Simulation summary

Eu3Ga8 (Immm) | r²SCAN | elastic tensor component C44: 37.2 GPa | elastic tensor component C55: 45.0 GPa | elastic tensor component C66: 37.9 GPa
ScUTe3 (Cmcm) | r²SCAN+rVV10 | total DOS at the Fermi energy calculated with SOC: 0.16 per eV per atom
Pd3Be (Cmcm), (001) facet, top layer Pd, then PdBe | r²SCAN | work function Φ: 4.46 eV
Rb3PaTe4 (Cmmm) | r²SCAN+rVV10 | energy separation between the two highest valence bands: 0.22 eV
CuCoGaO4 (Imma) | r²SCAN+U | elastic tensor component C44: 99.9 GPa | elastic tensor component C55: 98.1 GPa | elastic tensor component C66: 46.6 GPa
BaCu2P4 (Fddd) | r²SCAN | imaginary part of the interband dielectric function at 0.5 eV: 5.9 | imaginary part of the interband dielectric function at 0.75 eV: 7.7 | imaginary part of the interband dielectric function at 1 eV: 7.1 | imaginary part of the interband dielectric function at 1.25 eV: 6.9 | imaginary part of the interband dielectric function at 1.5 eV: 6.8 | imaginary part of the interband dielectric function at 2 eV: 10
NaAgIn2S4 (I-4) | r²SCAN+rVV10 | V_zz(S): -10.0 ×10²¹ V/m² | asymmetry parameter η of the S EFG tensor: 0.59 | S quadrupolar coupling constant C_Q (absolute value): 16.8 MHz | highest NQR transition frequency for S: 8.89 MHz
BaMn2Bi2 (I4/mmm), at p = 1 GPa | PBEsol | wavenumber of the lowest-lying optical phonon at the Brillouin zone centre (negative if imaginary): 45.81 cm⁻¹
SrVO3 (P2_1/m) | r²SCAN+U and HSE06 | total (electronic + ionic) dielectric constant: 13.6
Hf3Ni20B6 (Fm-3m) | r²SCAN | avg. Bader vol. (Hf): 11.8 Å³ | avg. Bader vol. (Ni): 10.8 Å³ | avg. Bader vol. (B): 7.5 Å³
ordered Sr0.75Ca0.25O (Pm-3m) | r²SCAN (remark: without LO-TO splitting) | ω_max(Γ): 347 cm⁻¹
K2AcLaO4 (P2/m) | r²SCAN | wavenumber of the lowest-lying optical phonon at the Brillouin zone centre (negative if imaginary): 59.67 cm⁻¹ | mean electronic dielectric constant ε_∞: 3.420 | mean long-wavelength refractive index: 1.849
ordered Hf0.25Zr0.75O2 (P1), aluminum substitutional on zirconium, position 1a, x/a = 0.53, y/b = 1.0, z/c = 0.5 | r²SCAN with HSE06 band edges | ZPL energy for electron capture by the 0 charge state: 4.40 eV | structural relaxation energy after a defect of charge 0 captures an electron: 1.20 eV | average vibrational quantum for electron capture by a centre of charge 0: 55 meV | HR factor S, lower limit (e⁻ capture, charge state 0): 22.0 | emission maximum assuming radiative electron capture by a center of charge 0: 3.20 eV
Ti2AlN (0001)/rhombohedral barium titanate (11-20) | r²SCAN+rVV10 | shortest interatomic distance across the interface: 1.97 Å | interface dipole potential step ΔV: 1.32 eV
Ca4(CN2)N2 (Pnma), lithium interstitial, optimal growth conditions for forming the defect | r²SCAN with HSE06 band edges | E_f(q = +1, E_F = E_VBM): -0.41 eV
Li5Mn7O16 (Pnnm) | PBEsol+DMFT at 600 K | percentage of magnetic-ion-derived states at the poorer edge of the DMFT gap E_g, reported as 0 if E_g is zero or set by a wide band: 31 %
CsBiZn2Br8 (R-3) | r²SCAN+rVV10 | d_NN(Zn–Br): 2.32 Å | d_NN(Bi–Br): 2.87 Å | d_NN(Cs–Br): 3.87 Å
Mn3AgAl4 (Pmmm) | LDA | magnetic moment: 0.59 μ_B/atom
YSc2PtAu2In3 (Amm2) | r²SCAN (remark: metallic, and in good metals electrons carry most of the heat) | bulk-to-shear modulus ratio: 2.44 | longitudinal sound velocity: 4.06 km/s | shear-wave speed c_s: 2.09 km/s | Debye-averaged speed of sound: 2.34 km/s | Debye temperature θ_D: 253 K | minimum lattice thermal conductivity κ_min: 0.60 W m-1 K-1
Ni2Cl5F3 (Cm) | PBEsol (remark: not the ground state; without LO-TO splitting) | ω_max(Γ): 584 cm⁻¹
CaSe2 (Cmcm) | PBEsol | density of electronic states g(E) within roughly 0.2 eV on either side of the Fermi level: 0.444 states/eV per atom
ZrPt2Zn3 (P6/mmm) | r²SCAN | closest Zn–Zn contact distance: 2.53 Å | d_NN(Pt–Zn): 2.61 Å | d_NN(Zr–Pt): 2.93 Å
La2Ir4GaSb3 (P-4m2) | r²SCAN | V_zz(La): 5.00 ×10²¹ V/m² | asymmetry parameter η of the La EFG tensor: 0.58 | La quadrupolar coupling constant C_Q (absolute value): 24.9 MHz | highest NQR transition frequency for La: 5.15 MHz | V_zz(Ga): -4.51 ×10²¹ V/m² | asymmetry parameter η of the Ga EFG tensor: 0.00
milotaite (PdSbSe) | r²SCAN | volume per atom: 21.7 Å³ per atom; vs measured: volume 21.02 Å³/atom (diffraction)